First-principles data

Co₅Fe₄Mn (#83); r2SCAN meta-GGA; volume: 11.5 Å³ per atom
LaIBr2 (Cmc21), -1% uniaxial strain along [100]; r2SCAN+D3(BJ); volume: 34.5 Å³ per atom
HfNbSn (#64); r2SCAN meta-GGA; volume: 20.9 Å³ per atom
Ga₈IrY₂ (#123); r2SCAN meta-GGA; volume: 18.5 Å³ per atom
Ce₃La₂N₆Pu (#12); r2SCAN meta-GGA; volume: 16.8 Å³ per atom
Pb₂S₃Sn (#59); HSE06 hybrid DFT; volume: 26.8 Å³ per atom
ordered Ta₁.₅Nb₀.₅Cr (#123); DFT-LDA; volume: 15.1 Å³ per atom
Rh7Ir2 (P-31m); r2SCAN meta-GGA; volume: 13.8 Å³ per atom
La₄Sb₂Te (#122); r2SCAN+rVV10; volume: 32.0 Å³ per atom
FeIrTa₃V₃ (#146); r2SCAN meta-GGA; volume: 14.8 Å³ per atom
Li3MnCr2S6 (C2/m); r2SCAN meta-GGA; volume: 16.1 Å³ per atom
InMn₂Sn (#123); PET-OMat-S (machine-learned potential) (remark: not the ground state); volume: 18.0 Å³ per atom
C16H13BrO (P-1); r2SCAN+rVV10; volume: 9.9 Å³ per atom
coesite (silica) (#15); MACE-MPA-0 (machine-learned potential); volume: 11.9 Å³ per atom [measured: volume 11.39 Å³/atom (diffraction)]
BSiGeAs (I212121), 1 + 1 superlattice; r2SCAN meta-GGA; volume: 17.0 Å³ per atom
Al₂As₄Ga₃P (#160); PET-MAD-S 1.6 (machine-learned potential); volume: 22.3 Å³ per atom
HgSTe₄Zn₄ (#160); PET-OMat-S (machine-learned potential); volume: 29.0 Å³ per atom
Cu2GaAlO4 (P-3m1), at 4 GPa; DFT (PBEsol); volume: 10.2 Å³ per atom
Yb2Ni4AsP3 (Amm2); HISS; volume: 14.2 Å³ per atom
GaLaRu (#62); r2SCAN meta-GGA; volume: 20.6 Å³ per atom
Ba₃O₉Y₄ (#155); r2SCAN meta-GGA; volume: 17.1 Å³ per atom
CIn (#216); r2SCAN+rVV10; volume: 16.8 Å³ per atom
AlCaYZn (#216); r2SCAN meta-GGA; volume: 24.0 Å³ per atom
PbMn3(PO4)3 (Imma); r2SCAN+U; volume: 12.6 Å³ per atom [measured: volume 12.49 Å³/atom (296 K, diffraction)]
Br₃GaMg (#62); r2SCAN+rVV10; volume: 27.3 Å³ per atom
O₅PdSbY (#55), spin-paired calculation; r2SCAN meta-GGA; volume: 12.6 Å³ per atom
Cu3ScO3 (P2/c); r2SCAN meta-GGA; volume: 12.4 Å³ per atom
Br₃Cs₈HI₄ (#166); r2SCAN+rVV10; volume: 50.1 Å³ per atom
CrFGaO₄V (#12); r2SCAN+U; volume: 12.2 Å³ per atom
HgGaSbTe (R3m); DFT (PBEsol); volume: 31.3 Å³ per atom
BrF₂Na (#194), -1% axial strain in the [0001] direction; rSCAN; volume: 17.7 Å³ per atom
Mg₄SSe₂Te (#21); PET-OMat-S (machine-learned potential); volume: 27.6 Å³ per atom